Within r2SCAN, NaSr2LaTe4 (P2/m) is found to have a formation energy from the elements of -1.83 eV/atom. TaO(BO3) (Pmma) was studied in HSE06, where its V/N equals 12.0 Å^3/atom. Experiment gives TaO(BO3) (I41/amd) a volume of 8.82 Å³/atom (diffraction). wurtzite InSb (input geometry: Cmc2_1, No. 36) was studied in r²SCAN+rVV10, where its formation energy from the elements equals -0.19 eV/atom. Experiment gives InSb (F-43m) a formation enthalpy of -30.5 kJ/mol. antifluorite Na2Se (under biaxial strain of -2% in the (110) plane) was studied in HSE06@PBE, where its calculated Eg (direct) equals 2.972 eV. ScBr3 (Pm-3m) was studied in r2SCAN (remark: doubtful), where its conduction-band effective mass equals 0.75 m0. TiHfCP (P4/mmm) was studied in PBEsol, where its elastic stiffness constant C13 equals 57.22 GPa, its elastic stiffness constant C33 equals 484.9 GPa, its elastic stiffness constant C44 equals 89.08 GPa, its orientationally averaged unscreened plasma frequency equals 5.183 eV, its free-carrier plasma energy in the ab plane equals 4.932 eV and its ωp ∥ c equals 5.652 eV. Within HSE06, Cs2Si2Te5 (C2/c) is found to have a calculated lowest direct bandgap of 2.30 eV. Li3BN2 (I4/mmm) was studied in r²SCAN+rVV10 (remark: without LO-TO splitting), where its highest Γ-point phonon frequency equals 1689 cm⁻¹. AlRuO4 (P2_1/c) was studied in r2SCAN, where its calculated density equals 5.43 g cm⁻³, its formation energy with respect to competing phases equals 7 meV atom⁻¹ and its cohesive energy of the solid equals 5.53 eV/atom. LaIrSn (P-62m) was studied in r2SCAN, where its calculated density equals 10.80 g cm⁻³, its formation energy with respect to competing phases equals -57 meV atom⁻¹ and its Fermi-level density of states equals 0.68 per eV per atom. Within PET-OMat-S (machine-learned potential), GaAlS3 (Cc) is found to have a K0 of 28 GPa. Li2MgSiSe4 (Pc) was studied in HSE06, where its calculated lowest direct bandgap equals 3.81 eV. Within PBEsol, β-brass (CuZn) (Pm-3m) (at a pressure of 4 GPa) is found to have a V/N of 12.0 Å^3/atom. As measured, CuZn (Pm-3m) at ambient pressure has a volume of 12.77 Å³/atom (diffraction). Within PBEsol, the Ta2NbC3 (100) surface (C2/m) (20.0 Å slab) is found to have a calculated energy gap of 0.00 eV. A 2D sheet of CdCl2 (R-3m) (1L) was studied in PBE+D3(BJ), where its cleavage energy Ecl equals 0.19 J m⁻². PbBrCl (P4/nmm) was studied in r2SCAN, where its calculated energy gap equals 2.97 eV.